DFT results

trigonal ZnS (zinc sulfide) in P3m1 / HSE06 hybrid DFT / calculated band gap 3.41 eV [expt.: ZnS (phase not stated): band gap = 3.66 eV (300 K)]
monoclinic GaHf₆N₃ in P2₁/m / r2SCAN meta-GGA / calculated band gap 0.00 eV
triclinic YFeInGaN₄ in P1 / r2SCAN meta-GGA / calculated band gap 0.00 eV
monoclinic Li₃SmTb₂S₆ in C2/m / r2SCAN meta-GGA (remark: 4f levels left out) / calculated band gap 2.25 eV
cubic Zn₂Sb₂O₇ in Fd3̄m / GW (G0W0@r2SCAN) / calculated band gap 3.59 eV
La2Zr2O5S2 in I4/mmm / DD-RSH-CAM with spin-orbit coupling / calculated band gap 3.83 eV
orthorhombic Ti₅VN₃ in Cmmm / HSE06 hybrid DFT / calculated band gap 0.00 eV
rhombohedral Ti₃Rh₄In in R3̄m / r2SCAN meta-GGA / calculated band gap 0.00 eV
rhombohedral ScAl₃ (scandium trialuminide) in R3̄m, constrained to the YAl₃ lattice / HISS+SOC / calculated band gap 0.00 eV
orthorhombic Ca₃GeTe₄ in Pmn2₁ / HSE06 hybrid DFT / calculated band gap 2.03 eV
vacancy-ordered double perovskite Rb2TeBr6 in Fm-3m, on the r2SCAN+rVV10 structure / G0W0@r2SCAN, plus r2SCAN's shift by spin-orbit coupling / calculated band gap 3.20 eV [expt.: optical gap = 2.0 eV (300 K, diffuse reflectance)]
monoclinic SiO₂ (silica) in C2 / r2SCAN meta-GGA / calculated band gap 6.33 eV [expt.: SiO2 (phase not stated): band gap = 9.0 eV (300 K)]